DFT results

Tl2MnCrS4 (Fddd) / r²SCAN / antiferromagnetic-to-paramagnetic transition temperature: 123 K / mean-field transition temperature T_MF: 315 K / maximum magnon velocity v_max: 11 km/s / slowest spin-wave velocity v_sw: 4.4 km/s
NiIn3Sn (C2/m), 119Sn Mössbauer effect / r²SCAN / Sn Mössbauer isomer shift with respect to CaSnO3 or SnO2: 2.39 mm/s / Sn quadrupole splitting: -1.01 mm/s / V_zz at the Sn nucleus: 11.7 ×10²¹ V/m² / η_Q(Sn): 0.50
cubic LaMg3(110) deposited on cubic thorium monotelluride (110) / r2SCAN+rVV10 / work of separation: 1.66 J m-2 / shortest interatomic distance across the interface: 3.32 Å / CPD: 0.894 eV
RbYO2 (R-3m), Zr on Y's site / r2SCAN with HSE06 band edges (remark: further charges may be stable) / zero-phonon line energy E_ZPL for capture of a hole by the defect with charge 0: 4.60 eV / reorganization energy for hole capture by the q = 0 defect: 0.97 eV / average phonon energy for hole capture in charge state 0: 59 meV / Huang–Rhys factor (lower bound) for hole capture in the 0 charge state: 16.3 / classical nonradiative hole-trapping barrier (defect charge 0 before capture): 3.41 eV / emission maximum assuming radiative hole capture by a center of charge 0: 3.63 eV
D023 MgAg3 / r²SCAN / G: 32.9 GPa / Young's modulus E: 87.7 GPa / Poisson's ratio σ: 0.33 / ρ_calc: 8.29 g/cc / bulk modulus: 88.5 GPa / universal anisotropy: 1.8
cubic indium phosphide (100)/tetragonal AlGaAs2(001) [zincblende (100)] heterojunction, coincidence cell 4 / r2SCAN+rVV10 with HSE06 band edges (remark: not checked against measurements) / barrier height for holes going from InP to AlGaAs2: -0.24 eV / barrier height for electrons going from AlGaAs2 to InP: -0.60 eV
DyRh3C (Pm-3m) / r²SCAN / mean Dy Bader volume: 14.2 Å3 / mean Rh Bader volume: 16.4 Å3 / mean C Bader volume: 7.7 Å3
Hf3CN2(001) surface (Immm), top layer HfN, then HfC / r²SCAN / direction-averaged surface stress (tensile positive): 1.7 N/m
Sc3Zr2Co2 (C2/m) / r²SCAN / density of states N(E) averaged over approximately E_F ± 0.2 eV: 0.979 states/eV per atom
V2O5 (Pnma), point defect Va_O, Wyckoff position 4c at (0.29, 0.25, 0.88) / r2SCAN+rVV10 with HSE06 band edges (remark: further charges may be stable) / free-to-bound emission linewidth at 300 K (hole capture in charge state +1): 0.51 eV
TlCuPSe3 (P21/c) / HSE / theoretical minimum direct band gap: 2.51 eV / theoretical E_gap with SO coupling: 2.14 eV / theoretical minimum direct band gap with spin-orbit coupling: 2.14 eV
Ag with P in solid solution (550 K) / r²SCAN / Gibbs free energy of grain boundary segregation: -0.432 eV / solute segregation energy at the strongest trapping site: -0.754 eV / volume change per solute atom: -1.36 Å3
K2BC3N3 (Fdd2) / r2SCAN shifted to the HSE06 gap / lowest photon energy with direct absorption coefficient α_dir ≥ 1 μm⁻¹: 3.46 eV / theoretical energy difference ΔE (absorption onset minus band gap): 0.03 eV / lowest photon energy with direct absorption coefficient α_dir ≥ 10 μm⁻¹: 3.60 eV / coefficient of direct absorption for 589 nm light: 0.00 per μm / ideal solar conversion efficiency of a 0.5 micron thick PV cell without phonon-assisted absorption: 1.4 %
galena (PbS) (Fm-3m) / r²SCAN (remark: without LO-TO splitting) / ω_max(Γ): 41 cm-1 [expt.: highest zone-centre phonon 65 cm⁻¹ (at 300 K)]
Co2ZrIn (Fm-3m) / r²SCAN / number of electrons in occupied 5p states per In atom: 2.7 / indium 5p band centre (filled states only, Fermi level at zero): -3.19 eV
Cd2SbAs (Pca21) / HSE / theoretical electronic band gap: 0.59 eV